Task: estimate the r2SCAN meta-GGA result for trizinc diantimonide [No. 113].
Answer: ε2^inter(3 eV) 25 and ε2^inter(5 eV) 8.6

Task: estimate the r2SCAN+rVV10 result for the (221) surface of L12 Pt3Ag [Pm-3m].
Answer: electron work function 5.20 eV

Task: estimate the r2SCAN meta-GGA result for KSi2P3 [No. 15].
Answer: elastic tensor component C46 0.0 GPa

Task: estimate the r2SCAN meta-GGA result for BaPd2Al2 [No. 139].
Answer: ħω_p 5.25 eV, root mean square (RMS) electron velocity on the Fermi surface 7.10 ×10⁵ m/s, ρ·λ 13.0 ×10⁻¹⁶ Ω m², smallest principal plasma frequency 3.49 eV, Drude plasma energy (maximum over directions) 5.94 eV and ρλ product along the best axis 10.3 ×10⁻¹⁶ Ω m²

Task: estimate the DFT (PBEsol) result for SrGa2P2 [No. 166].
Answer: lowest zone-center optical phonon frequency (negative if imaginary) 83.78 cm^-1

Q: What does derived from HSE06, and from the study of doping limits (r2SCAN+rVV10, against HSE06's band edges) give for Li2MgSiTe2Se2 [No. 1]?
A: The Fermi energy range ΔEF between the two doping limits is 0.76 eV.

Q: What does HSE06 hybrid DFT give for Pb(O2)Br2 [No. 12]?
A: The largest unsigned sphere-projected magnetic moment among oxygen sites is 0.57 μB.

Task: estimate the r2SCAN meta-GGA result for AgCO3 [C2/c] (at 300 K).
Answer: κL 3.6 W/mK, lattice thermal conductivity κ_pure of isotopically pure material 3.6 W/mK and CV 2.32 MJ/(m³ K)

Q: What does r2SCAN meta-GGA give for ordered BaTe0.75Se0.25 [No. 221]?
A: The lowest zone-center optical phonon frequency (negative if imaginary) is 43.75 cm^-1, the average high-frequency dielectric constant is 5.181, the orientationally averaged refractive index in the long-wavelength limit is 2.276 and the optical birefringence (extraordinary minus ordinary) is 0.000.

Task: estimate the r2SCAN meta-GGA result for CaScGaS4 [No. 74].
Answer: modulus of the scandium nuclear quadrupole coupling e²Qq/h 11.8 MHz, highest nuclear quadrupole resonance frequency of scandium 2.41 MHz, principal EFG component Vzz at the Ga site 2.16 ×10²¹ V/m², η of the EFG at Ga 0.80, modulus of the gallium nuclear quadrupole coupling e²Qq/h 8.92 MHz and highest nuclear quadrupole resonance frequency of gallium 4.91 MHz

Task: estimate the HSE06 hybrid DFT result for the (310) surface of Li3TiF6 [C2/c] (ending in Li over Li2F3, 3 F, Li and LiF2, from the bulk band edges).
Answer: surface electron affinity χ 2.08 eV

Task: estimate the r2SCAN meta-GGA result for In2GeO2 [C2/m].
Answer: average volume per atom 19.3 Å³ per atom

Task: estimate the r2SCAN meta-GGA result for NdTbCu2O2Te2 [No. 99].
Answer: average volume per atom 19.3 Å³ per atom

Q: What does r2SCAN meta-GGA give for MnIr3 [No. 139]?
A: The product of resistivity and electron mean free path along the least favourable axis is 14.8 ×10⁻¹⁶ Ω m².

Task: estimate the PBEsol+DMFT result for Ti2WAl [No. 123].
Answer: largest screened d-shell local moment in the paramagnetic phase 0.106 μB, max. d-shell μ_inst 1.613 μB and QP mass enhancement 1.096

Task: estimate the r2SCAN meta-GGA result for Ba3AgAu3 [No. 44].
Answer: real part of the dielectric function at 633 nm -3.7 and ε″(633 nm) 11

Task: estimate the DFT (PBEsol) result for PtSn3S8 [No. 166].
Answer: orientationally averaged effective hole mass (harmonic average) 1.211 m_e, Voigt–Reuss–Hill shear modulus 28.39 GPa, E_Hill 69.67 GPa, elastic constant C11 77.91 GPa and elastic constant C12 21.77 GPa

Q: What does r2SCAN meta-GGA give for Sm2CuAs3O [No. 62]?
A: The formation energy per atom is -1.63 eV per atom.

Q: What does r2SCAN+rVV10 give for orthorhombic antiperovskite Ba3SiO (T/K = 300)?
A: The κL is 1.5 W/mK, the lattice thermal conductivity κ_pure of isotopically pure material is 1.5 W/mK, the κ_lat (grain size 100 nm) is 1.2 W/mK, the phonon thermal diffusivity Dph is 1.2 mm²/s, the CV is 1.31 MJ/(m³ K) and the heat-capacity-weighted mean anharmonic linewidth relative to frequency (%) is 4.8.
Measurements on Ba3SiO (Pnma) find a thermal conductivity of 1 W/(m K) (polycrystal, 87% dense, 300 K, less the electrons' part, laser flash).

Task: estimate the revTPSS result for Ca3Ag2In [No. 123] (remark: doubtful: it includes the strain energy of another functional's geometry).
Answer: formation energy per atom -0.30 eV per atom

Q: What does r2SCAN meta-GGA give for Ca2AgSn [Fm-3m]?
A: The spectral position of the reflectivity minimum is 550 nm and the reflectivity at the bottom of the spectral dip is 47 %.

Task: estimate the r2SCAN meta-GGA result for FePd6Cu [No. 123].
Answer: electronic DOS at the Fermi energy 0.85 per eV per atom

Q: What does r2SCAN meta-GGA give for Ga2GeSe [No. 122]?
A: The average volume per atom is 23.8 Å³ per atom.

Q: What does r2SCAN + spin-orbit coupling give for MgVZn6 [No. 123]?
A: The local orbital moment on V for spin quantisation along the c axis is -0.031 μB and the μ_orb of V (spins ∥ a) is -0.033 μB.

Q: What does r2SCAN with the coupling to phonons give for aluminium diboride [No. 191]?
A: The γ (r2SCAN) is 1.22 mJ/(mol K²).

Task: estimate the PET-OMAD-S (machine-learned potential) result for MgHf2Ir [No. 225].
Answer: formation energy per atom -0.34 eV per atom

Q: What does HSE06 hybrid DFT give for the Cs2BaI4(010) surface [No. 12] (7.6-Å-thick slab)?
A: The calculated energy band gap is 4.04 eV.

Task: estimate the r2SCAN meta-GGA result for the (10-11) surface of Cu6Zn3As4S12 [R3] (ending in Zn (out of ZnS) over S (out of AsS) and Cu).
Answer: electron work function 4.94 eV

Task: estimate the HSE06 hybrid DFT result for SrNiSi [No. 62].
Answer: calculated energy band gap 0.00 eV

Task: estimate the r2SCAN+U+rVV10 result for Cu3CdCl8 [C2/m].
Answer: formation energy per atom -0.87 eV per atom

Task: estimate the HSE06 + spin-orbit coupling result for hole carriers in YCuMgTe3 [No. 11].
Answer: Seebeck coefficient α for a doping density of 1e+18/cm³ at 900 K 506 μV/K, Seebeck coefficient α for a doping density of 1e+19/cm³ at 900 K 374 μV/K, Seebeck coefficient α for a doping density of 1e+20/cm³ at 900 K 189 μV/K and Seebeck coefficient α for a doping density of 1e+21/cm³ at 900 K 60 μV/K

Q: What does r2SCAN+rVV10 give for PbBiInCl6 [P-31c]?
A: The Bi–Cl nearest-neighbor distance is 2.72 Å, the Pb–Cl nearest-neighbor distance is 2.90 Å and the In–Cl nearest-neighbor distance is 3.12 Å.